r²SCAN + SOC run on orthorhombic dicopper trioxide (Cu₂O₃) (space group Fdd2, no. 43) (remark: The undoped crystal's own electrons and holes change the coefficient by 10 μV/K or more up to 10¹⁸ per cm³ at 300 K, up to 10²⁰ at 600 K and up to 10²¹ at 900 K, and the second set's often at heavier doping and lower temperature too. Those values, of which some even have their sign reversed, hang on the gap, and on giving electrons and holes the same relaxation time. r2SCAN usually makes a gap too narrow. HSE06 gives these bands a gap of 1.52 eV; The holes are so heavy that they may hop rather than move in bands, which the calculation assumes) finished: undoped electrical conductivity over relaxation time along the c axis at room temperature = 0.0061 ×10¹⁸ per Ω m s, undoped electrical conductivity over relaxation time along the c axis at 600 K = 0.78 ×10¹⁸ per Ω m s, undoped electrical conductivity over relaxation time along the c axis at 900 K = 4.2 ×10¹⁸ per Ω m s
HSE06 + SOC run on rhombohedral V₄Ca₆BaO₁₇ (space group R-3m, no. 166), holes (remark: The holes are so heavy that they may hop rather than move in bands, which the calculation assumes) finished: Seebeck coefficient at 900 K and a carrier concentration of 1e+18 cm⁻³ = 794 uV/K, Seebeck coefficient at 900 K and a carrier concentration of 1e+19 cm⁻³ = 596 uV/K, Seebeck coefficient at 900 K and a carrier concentration of 1e+20 cm⁻³ = 397 uV/K, Seebeck coefficient at 900 K and a carrier concentration of 1e+21 cm⁻³ = 192 uV/K
DFT-r2SCAN run on orthorhombic Cu₄HfSc₂Si₄ (space group Immm, no. 71) finished: distance between the nearest copper and silicon atoms = 2.34 Å, distance between the nearest hafnium and silicon atoms = 2.78 Å, distance between the nearest scandium and silicon atoms = 2.83 Å
r²SCAN + SOC run on trigonal GST147, mobile electrons (remark: The undoped crystal's own electrons and holes change the coefficient by 10 μV/K or more up to 10¹⁸ per cm³ at 300 K, up to 10¹⁹ at 600 K and up to 10²⁰ at 900 K, and the second set's often at heavier doping and lower temperature too. Those values, of which some even have their sign reversed, hang on the gap, and on giving electrons and holes the same relaxation time. r2SCAN usually makes a gap too narrow. HSE06 gives these bands a gap of 0.10 eV) finished: Seebeck coefficient at 600 K and a carrier concentration of 1e+21 cm⁻³ = -80 uV/K
DFT-r2SCAN run on Ni6RhZn (space group P4/mmm) finished: saturation magnetisation μ_0M_s = 0.62 T, spin polarization P at the Fermi energy = -54 %
optB86b-vdW run on orthorhombic rhodium sesquisulfide (Rh₂S₃) (space group Pbcn, no. 60) finished: formation energy = -0.6 eV per atom [experiment: formation enthalpy -0.54 eV/atom (298 K, thermochemical tables)]
DFT-HSE06 run on monoclinic FeCa₄O₅ (space group C2/m, no. 12) finished: calculated Eg^dir = 3.45 eV
DFT-r2SCAN run on trigonal YGdRb₂O₄ (space group P-3m1, no. 164) finished: principal component of the electric field gradient at the rubidium site = -12.5 ×10²¹ V/m², EFG asymmetry (Rb) = 0.00, Rb NQCC (absolute value) = 40.4 MHz, position of the highest-frequency peak in the rubidium NQR spectrum = 20.2 MHz, principal component of the electric field gradient at the gadolinium site = 17.3 ×10²¹ V/m², EFG asymmetry (Gd) = 0.00
r²SCAN+U run on orthorhombic Fe₂Mg₃O₇ (space group Cmc2₁, no. 36) finished: energy above the convex hull = 103 meV/atom, crystallographic density Dx = 4.21 g/cm3
DFT-r2SCAN run on orthorhombic TaScC (space group Pmmn, no. 59) finished: PDOS(EF) of scandium 3d orbitals per eV per atom of Sc = 0.31, PDOS(EF) of tantalum 5d orbitals per eV per atom of Ta = 0.49, PDOS(EF) of carbon 2p orbitals per eV per atom of C = 0.062
DFT-PBEsol run on tetragonal Sn₂PtCuSr (space group I-4m2, no. 119) finished: softest optical mode frequency at q = 0 (negative if unstable) = -53.26 1/cm
DFT-r2SCAN run on HfIr2Zn (space group Fm-3m) finished: lattice parameter a = 6.270 Å
r²SCAN+rVV10 run on monoclinic TiMo₂Te₆ (space group C2/m, no. 12) finished: cell volume per atom = 26 Å³/atom
r²SCAN+rVV10 run on monoclinic ScPdBaSe₃ (space group P2₁/m, no. 11) finished: Ba 5p PDOS per atom integrated over occupied states = 6.0, Ba 5p-band center vs. EF (occupied states) = -13.04 eV, Pd 4d PDOS per atom integrated over occupied states = 9.2, Pd 4d-band center vs. EF (occupied states) = -2.52 eV, Sc 3d PDOS per atom integrated over occupied states = 1.7, Se 4p PDOS per atom integrated over occupied states = 4.9
WC run on V2Co3Ni (space group Cmmm) finished: formation energy = -0.2 eV per atom
DFT-r2SCAN run on triclinic SnMg₄N₄ (space group P-1, no. 2) finished: K0 = 119 GPa
DFT-r2SCAN run on rhombohedral W₃Y₂Ba₆O₁₈ (space group R-3m, no. 166), temp. 300 K finished: median MFP of heat-carrying phonons = 7.9 nm, median heat-carrier speed = 2.2 km s⁻¹, median phonon lifetime (heat-carrying modes) = 4.0 ps
DFT-r2SCAN run on AgTiF5 (space group Immm) finished: distance between the nearest titanium and fluorine atoms = 1.83 Å, distance between the nearest silver and fluorine atoms = 2.35 Å
r²SCAN+rVV10 run on C26H46Si2 (space group P-1) finished: average Bader volume per Si atom = 4.4 Å^3, average Bader volume per C atom = 10.6 Å^3, average Bader volume per H atom = 6.8 Å^3
vdW-DF-C09 run on orthorhombic BiLiRb₂ (space group Cmcm, no. 63), +2% equibiaxial strain in (001) finished: softest optical mode frequency at q = 0 (negative if unstable) = 41.39 1/cm
DFT-r2SCAN run on Ti4Nb3 (space group I4/mmm) finished: Ti 3d PDOS per atom integrated over occupied states = 2.8, Ti 3d-band center vs. EF (occupied states) = -1.11 eV, Nb 4d PDOS per atom integrated over occupied states = 4.5, Nb 4d-band center vs. EF (occupied states) = -1.60 eV
DFT-HSE06 run on F as an interstitial at the interface of TiC(111) on 4H-SiC(0001), 3.05×10¹⁴ per cm² (remark: the cell has a built-in field; a lone dopant may differ; an idealized interface; the same calculation in r2SCAN failed its lab check on Si and Ge) finished: electron Schottky barrier height = 0.86 eV, valence-band Schottky barrier = 2.28 eV
BEEF-vdW run on rhombohedral Al₃CuTi₂ (space group R-3m, no. 166) finished: electronic DOS in a window of about ±0.4 eV centered on the Fermi energy = 0.886 states/eV per atom
DFT-r2SCAN run on CuHPO4 (space group R-3) finished: hole mass parallel to the c-axis = 5.3 m₀
r²SCAN+U run on orthorhombic PtCuCaO₄ (space group Imma, no. 74) finished: θCW = 10 K
r²SCAN with HSE06 band edges run on hexagonal Sr₂NO₆H₃ (space group P-62m, no. 189), Pm at the Sr position, in equilibrium with the competing phases the host would decompose into (remark: further charges may be stable) finished: energy of formation for net charge +1 with the electron chemical potential at the VBM = -1.96 eV
r²SCAN+rVV10 and r²SCAN run on monoclinic GeO₂N (space group Pm, no. 6) (remark: signs depend on the cell's orientation) finished: piezoelectric stress coefficient e11 = -0.40 C/m2, piezoelectric stress coefficient e12 = 0.10 C/m2, piezoelectric stress coefficient e13 = 0.05 C/m2, piezoelectric stress coefficient e15 = 0.02 C/m2, piezoelectric stress coefficient e24 = 0.00 C/m2, piezoelectric stress coefficient e26 = 0.08 C/m2
DFT-r2SCAN run on tetragonal InZn₃Mg₄Ba₂ (space group P-4m2, no. 115) finished: In NQCC (absolute value) = 219 MHz, position of the highest-frequency peak in the indium NQR spectrum = 36.5 MHz
r²SCAN+D3(BJ) run on HfBiTe, sheet, two layers, turned 180°, Te over Bi finished: electronic DOS in a window of about ±0.2 eV centered on the Fermi energy = 0.424 states/eV per atom, interlayer binding energy Eb of the two sheets = 0.283 J/m2
DFT-r2SCAN run on LuNiPb (space group P63mc), at 4 GPa finished: calculated bandgap = 0.0 eV
DFT-r2SCAN run on monoclinic AuY₆Se₃S₂ (space group C2/m, no. 12) finished: S 3p-band center vs. EF (occupied states) = -5.27 eV
DFT-HSE06 run on Zn2Ge2As3P (space group C2), Li on Zn's site finished: ε(0/1-) − Ev = 0.02 eV, Ec − ε(0/1-) = 1.33 eV